Simulation summary

* C16H12ClNO3 (P-1): r2SCAN+rVV10 2p-projected electron count per N site in the occupied bands 3.6, N 2p-band center vs. VBM (occupied states) -6.13 eV, 3p-projected electron count per Cl site in the occupied bands 5.1, Cl 3p-band center vs. VBM (occupied states) -3.46 eV
* orthorhombic SiP2 (Pnma): r2SCAN+rVV10 (remark: without LO-TO splitting) highest optical phonon frequency at Γ 544 cm^-1; vs experiment: SiP2 (Pa-3): highest zone-centre phonon 485 cm⁻¹ (Raman scattering)
* La2Ir3AuSb4 (P-4m2): r²SCAN principal EFG component V_zz at the La site -1.90 ×10²¹ V/m², La quadrupolar asymmetry parameter η_Q 0.48, size of the La NMR quadrupolar coupling C_Q 9.46 MHz, highest NQR transition frequency for La 1.98 MHz
* tetragonal Th2N2Te(103)/monoclinic BaTi2O5(10-1): r2SCAN+rVV10 work of separation 1.74 J/m^2, shortest interatomic distance across the interface 1.90 Å, dipole-induced potential shift at the interface 0.104 eV
* ScMgIr2 (P4/mmm): r²SCAN D(E_F) with spin-orbit interaction 0.33 per eV per atom, cohesive energy E_c including the spin-orbit interaction 5.37 eV/atom
* RbGd2CuS4 (Cmcm), calculated at 300 K: r²SCAN median free path of the heat carriers 40 nm, median phonon group velocity (heat-carrying modes) 2.1 km s⁻¹, median heat-carrier lifetime 16 ps
* KSn2Br5 (I4/mcm): r2SCAN+rVV10 isochoric specific heat capacity (298 K) 0.290 J/(g K)
* amorphous Se0.39As0.37Ge0.24: r2SCAN+rVV10 (remark: a learned potential made the glass) harmonic phonon specific heat at 500 K 0.322 J/(g K), harmonic phonon specific heat at 600 K 0.324 J/(g K)